Calculated properties

Task: estimate the PET-OMat-S (machine-learned potential) result for YScB2O6 (No. 148) (+3% biaxial strain in the (0001) plane).
Answer: E_strain 17.17 meV per atom and average in-plane stress (tensile positive) 8.123 GPa

Task: estimate the PBE result for CuVI3 (No. 167).
Answer: largest atomic magnetic moment 2.62 μB, magnetic polarization J 0.23 T and FM stabilisation energy against the most favourable competing order 0.0 meV per magnetic atom

Q: What does PW91 give for CrO2 (No. 60)?
A: The calculated band-gap energy is 0.00 eV.

Task: estimate the HSE06 result for K4Sc3SbS8 (No. 12).
Answer: calculated band-gap energy 2.35 eV

Q: What does at 0 K, r²SCAN give for LaMoN3 (No. 161)?
A: The largest linear electro-optic coefficient at constant strain is 17.88 pm/V, the maximum clamped electro-optic figure of merit n³r is 663.1 pm/V and the maximum clamped electro-optic figure of merit n³r/ε (ε along the field) is 15.77 pm/V.

Q: What does PBE give for a neutral tin vacancy (V_Sn) (site 2 of 2) in AuCu2Sn (No. 38) (32-atom cell, from the pure elements)?
A: The formation enthalpy is 0.49 eV.

Task: estimate the HSE06 result for Li2TeS3 (No. 14).
Answer: calculated minimum direct band gap 1.93 eV, calculated E_g (with SOC) 1.87 eV, density 3.20 g/cm³ and ΔE vs. competing phases -19 meV per atom
Experimentally, Li2TeS3 (P21/c) has a band gap of 1.95 eV (powder, diffuse reflectance) and an optical gap of 1.95 eV (at an unstated temperature, from the optical absorption spectrum).

Q: What does r²SCAN+rVV10 give for As4S (No. 51)?
A: The conduction-band density of states effective mass is 0.46 m_e, the lightest principal electron mass is 0.25 m_e, the heaviest principal electron mass is 0.31 m_e, the splitting between the lowest and next conduction bands at the conduction band minimum is 0.71 eV, the density of states effective mass of holes m_dh is 0.73 m_e and the effective hole mass m_h* along the direction of smallest mass is 0.26 m_e.

Q: What does derived from perturbation theory for the dielectric response (r²SCAN) give for Sr4PtSe3 (No. 221)?
A: The greatest of the three principal refractive indices is 2.39 and the average Pt BEC is -2.02 e.

Q: What does PBEsol give for Zr2RuCu (No. 225)?
A: The logarithmic average phonon frequency ω_log is 12.8 meV, the λ_L (clean limit) is 56 nm, the ξ_0 (clean limit) is 85 nm, the spread of SC gap Δ(k) over the FS is 42 % and the λ_ep⟨(ħω)²⟩ is 168 meV².

Task: estimate the r²SCAN result for MnInCl3 (No. 221).
Answer: magnetic moment per atom 0.00 μB per atom

Task: estimate the a constant relaxation time in r²SCAN with spin-orbit coupling result for Li4CaAs2 (No. 194) (temperature: 600, doping: 20).
Answer: S (n-type, 10²⁰ cm⁻³, 600 K, constant τ) -266 uV/K and thermopower at 600 K for hole doping of 10²⁰ cm⁻³ within the constant scattering time approximation 176 uV/K

Q: What does r²SCAN+rVV10 give for K3AsSe3 (No. 198)?
A: The total (electronic + ionic) dielectric constant is 7.7.

Task: estimate the r²SCAN+rVV10 result for BiCl (No. 12).
Answer: effective hole mass m_h* along the direction of largest mass 1.03 m_e, splitting between the top two valence bands at the VBM 0.27 eV, minimum energy separation to the next conduction band for states near the CBM 0.25 eV, smallest separation ΔE_min to the next band for near-edge hole states 0.17 eV and averaged effective mass of the heavier carrier type (electron or hole) 0.44 m_e

Task: estimate the HSE06 result for Pr2O3 (No. 115) (remark: 4f levels left out).
Answer: calculated band-gap energy 2.99 eV
In the lab, Pr2O3 (phase not stated) shows a band gap of 3.9 eV.

Q: What does r²SCAN+U give for GdMgAlTiO6 (Pc)?
A: The density is 5.71 g/cm³ and the ΔE vs. competing phases is 69 meV per atom.